First-principles data

r2SCAN+rVV10 run on tulameenite (FePt2Cu) finished: formation energy = -0.30 eV per atom
DFT (PBE) run on niggliite (PtSn) finished: formation energy = -0.57 eV per atom; vs measured: formation enthalpy = -117 kJ/mol (at 298 K, by direct calorimetry)
DFT (PBEsol) run on InB2P3 (space group Imm2, No. 44) finished: formation energy = -0.13 eV per atom
DFT (PBE) run on ScNi2Al (space group Fm-3m) finished: formation energy = -0.63 eV per atom
DFT (r2SCAN) run on CuFe2AuTe4 (space group I-42m, No. 121) finished: formation energy = -0.12 eV per atom
DFT (r2SCAN) run on SrPd2Ga2 (space group I4/mmm, No. 139) finished: formation energy = -0.74 eV per atom
DFT (r2SCAN) run on Mg4Pt5ZnGe5 (space group Pnma) finished: formation energy = -0.58 eV per atom
DFT (PBE) run on V5Si3B (space group P63/mcm, No. 193) finished: formation energy = -0.65 eV per atom